Calculated properties

GW (G0W0@PBE) predicts that monoclinic HfO2 in P21/c has a calculated E_gap of 5.65 eV. When it is measured, the band gap is 5.8 eV (monoclinic).
HSE06 hybrid DFT gives Tl3NpGe2Se6 in C2/m a calculated E_gap of 0.00 eV.
HSE06 hybrid DFT predicts that Ba8HfZr7O24 in I4/mmm has a calculated E_gap of 4.74 eV.
r2SCAN meta-GGA gives Heusler TiCo2Al in Fm-3m (under biaxial strain of +3.6% in the (001) plane, other dimensions fixed) a calculated E_gap of 0.00 eV.
HSE06 hybrid DFT predicts that Ti2Tl in I4/mmm has a calculated E_gap of 0.00 eV.
DD-r2SCANH with spin-orbit coupling gives Sr2GaSbO6 in I4/m a calculated E_gap of 4.45 eV. Measurements on it find a band gap of 3.83 eV (B-site ordered tetragonal double perovskite, powder, 300 K, diffuse reflectance).
HSE06 hybrid DFT gives Bi3AsO7 in P-1 a calculated E_gap of 3.43 eV.
r2SCAN meta-GGA predicts that Li3LaAs2 in P-3m1 has a calculated E_gap of 0.81 eV.
HSE06 hybrid DFT gives Rb2TlRuCl6 in I4/m a calculated E_gap of 2.02 eV.
r2SCAN meta-GGA gives Na2Er2HfS6 in C2/m (remark: 4f levels left out) a calculated E_gap of 2.35 eV.
HSE06+D3(BJ) predicts that antimony pentachloride in P21/c (P = 3 GPa) has a calculated E_gap of 2.93 eV.
GW (G0W0@r2SCAN) gives C10H8N2 in P21/c a calculated E_gap of 5.55 eV.
HSE06 hybrid DFT gives PdAg2Se in Cmcm (under biaxial strain of -2.25% in the (001) plane, other dimensions fixed) a calculated E_gap of 0.00 eV.
HISS gives Zn2PtAg in Pmmm a calculated E_gap of 0.00 eV.
HSE06 hybrid DFT gives a disordered solid solution of PbZr0.75Hf0.25O3 in Pbam a calculated E_gap of 3.85 eV.
HSEsol predicts that Ba2YS3 in P-3m1 has a calculated E_gap of 0.00 eV.
HSE06 hybrid DFT predicts that Rb2PdAuO4 in Amm2 has a calculated E_gap of 1.22 eV.
HSE06 hybrid DFT gives C11H14CuN4O7 in P-1 a calculated E_gap of 3.68 eV.
r2SCAN+U predicts that Sr3Fe2TiO9 in P4/mmm has a calculated E_gap of 0.00 eV.
evGW0@r2SCAN gives Zr2N2O in I4/mmm (under biaxial strain of +2% in the (100) plane) a calculated E_gap of 3.12 eV.
PBEsol+D3 gives Ga4Ge2TeSe in I-4 a calculated E_gap of 0.27 eV.
HSE06 hybrid DFT gives AuNi2VS4 in P-42m (using the AgNi2VS4 cell parameters) (remark: doubtful) a calculated E_gap of 0.47 eV.
DFT-LDA gives Sr2TeBr2 in P-3m1 a calculated E_gap of 2.72 eV.
HSE06 hybrid DFT gives NiTi(PO4)2 in P21/m a calculated E_gap of 4.18 eV.
HSE06 hybrid DFT gives LiRhSnO4 in Imma a calculated E_gap of 3.40 eV.
HSE06 hybrid DFT predicts that RbAcGeO4 in P21/m has a calculated E_gap of 5.18 eV.
HSE06 hybrid DFT gives CoSeS in P213 a calculated E_gap of 0.00 eV.
mTASK predicts that Cs2AgRhCl6 in P-3m1 (under biaxial strain of +2% in the (10-10) plane, other dimensions fixed) has a calculated E_gap of 2.03 eV.
DFT (PBEsol) predicts that HfMoGe in Pnma (+3% biaxial strain in the (100) plane) has a calculated E_gap of 0.00 eV.
r2SCAN+rVV10 gives RbLiBeTe2 in I-4m2 a calculated E_gap of 2.53 eV.
r2SCAN meta-GGA gives Ti4AlSnN2 in P-6m2 a calculated E_gap of 0.00 eV.
HSE06 hybrid DFT gives Cs2YLuS4 in P-3m1 a calculated E_gap of 3.10 eV.